Computed values

DFT (LDA) predicts that Cd3Zn4Se7 (R3m) has a theoretical smallest direct gap of 0.555 eV.
Experimentally, Bi12TiO20 (I23) has a C11 of 125 GPa (295 K) and a C12 of 26 GPa (295 K, piezoelectric resonance). DFT-PBE gives bismuth titanium oxide (Bi12TiO20) (I23, no. 197) an isotropic shear modulus of 26.0 GPa, an isotropic Young's modulus of 66.4 GPa, an isotropic Poisson's ratio of 0.275, an elastic constant C11 of 102 GPa, an elastic constant C12 of 22.6 GPa and an elastic constant C13 of 22.6 GPa.
DFT-r2SCAN gives iron germanide (Fe7Ge) (I4/mmm, no. 139) a volume of 11.9 Å³/atom.
r²SCAN+rVV10 predicts that Eu4OCl6 (P6_3mc, no. 186) has a vibrational free energy (50 K) of 27 meV/atom, a vibrational free energy (100 K) of 22 meV/atom, a vibrational free energy (200 K) of -1 meV/atom, a vibrational free energy (298 K) of -36 meV/atom, a vibrational free energy (600 K) of -184 meV/atom and a vibrational free energy (1000 K) of -439 meV/atom.
DFT-r2SCAN predicts that a (10-1)-oriented surface of BaSb2B4O12 (C2/c, no. 15) (outermost layer half a layer of O, subsurface half a layer of O, B, half a layer of O, O, O, half a layer of O and B, from the bulk band edges) has a surface ionization energy of 8.15 eV.
DFT-r2SCAN gives cobalt beryllium boride (Co3Be5B) (P-62m, no. 189) a volume of 8.1 Å³/atom.
DFT-r2SCAN gives the Mg-Pd-Ag compound Mg2Pd3Ag3 (Pmmm, no. 47) an elastic constant (C44) of 71.4 GPa, an elastic constant (C55) of 74.1 GPa and an elastic constant (C66) of 59.9 GPa.
DFT-r2SCAN gives lithium tantalum oxide (Li3TaO4) (C2/m, no. 12) a highest polar longitudinal frequency of 826 cm-1.
DFT-PBEsol gives Zr7TaC4 (P3m1) a formation energy of -0.63 eV/atom.
r²SCAN+rVV10 predicts that potassium samarium magnesium chloride (KSmMgCl6) (P-31c, no. 163) has a formation energy of -2.45 eV/atom.
r²SCAN+rVV10 predicts that C8H20Cl2CoN4O4 (P-1, no. 2) has a mean Bader charge (N) of -0.73 e, a mean Bader charge (H) of 0.18 e, a mean Bader charge (Co) of 1.30 e, a mean Bader charge (C) of 0.31 e, a mean Bader charge (O) of -0.77 e and a mean Bader charge (Cl) of -0.71 e.
DFT-r2SCAN predicts that rhodium bismuth phosphide (RhBiP) (P2_1/c, no. 14) has a sunlight absorbed by an opaque piece of 47 %, a daylight through a 10 nm film of 15 %, a width of hyperbolic range of 0.00 eV and a mean interband ε2 from 800 to 2500 nm of 22.
r²SCAN with HSE06's shift gives glassy Sn21.4Al9.3In5O64.3 (remark: a learned potential made the glass) a refractive index at 633 nm of 1.986.
DFT-r2SCAN gives the Ta-Ni-Pt compound TaNi4Pt (F-43m, no. 216) a colour CIELAB (L*) of 80, a colour CIELAB (a*) of 4, a colour CIELAB (b*) of 1 and a colour CIELAB (C*) of 4.
r²SCAN+rVV10 gives SrTeS3 (Pnma, no. 62) a formation energy of -0.99 eV/atom.
sX-LDA predicts that ordered AlSb0.5As0.5 (Cmmm, no. 65) (superlattice with 1/1 periodicity) has a median energy of the optical transitions of 4.269 eV.
DFT-r2SCAN gives CrB-type SrSi (Cmcm, no. 63) a reflectance (450 nm) of 37 %, a reflectance (550 nm) of 41 %, a reflectance (633 nm) of 35 % and a reflectance (650 nm) of 34 %.
DFT-r2SCAN predicts that Y4Al4O11 (Pm) (remark: signs depend on the cell's orientation) has a piezoelectric stress coefficient (e11) of 0.24 C/m², a piezoelectric stress coefficient (e12) of 0.17 C/m², a piezoelectric stress coefficient (e13) of 0.36 C/m², a piezoelectric stress coefficient (e15) of 0.35 C/m², a piezoelectric stress coefficient (e24) of 0.26 C/m² and a piezoelectric stress coefficient (e26) of -0.32 C/m².
r²SCAN+SOC predicts that Ni2ZrSi (P63/mmc) has a magnetic anisotropy constant of -0.078 MJ/m³, a magnetic anisotropy energy of -0.013 meV per magnetic atom and a spin magnetisation of 0.06 T.
When MgS (Fm-3m) is measured, the bulk modulus is 78.9 GPa (powder, high-pressure equation of state). r²SCAN+rVV10 predicts that magnesium sulfide (MgS) (F-43m, no. 216) has a bulk modulus of 61 GPa.
DFT-r2SCAN gives dysprosium iron phosphide (Dy2Fe12P7) (Pm, no. 6) a mean Bader charge (Dy) of 1.57 e, a mean Bader charge (Fe) of 0.40 e and a mean Bader charge (P) of -1.13 e.
optB88-vdW gives Sr4GeSeI2 (P2/m) a theoretical smallest direct gap of 0.175 eV.
r²SCAN+rVV10 predicts that CuSbS2 (C2/c, no. 15) has a mean Bader charge (Cu) of 0.38 e, a mean Bader charge (Sb) of 1.22 e and a mean Bader charge (S) of -0.80 e.
DFT-r2SCAN predicts that CrB-type HfAl (Cmcm, no. 63) has a plasma frequency of 4.83 eV, a rms Fermi velocity of 5.74 ×10⁵ m/s, a resistivity times mean free path of 12.7 ×10⁻¹⁶ Ω m², a lowest plasma frequency of 3.60 eV, a highest plasma frequency of 6.51 eV and a resistivity times mean free path along best axis of 7.11 ×10⁻¹⁶ Ω m².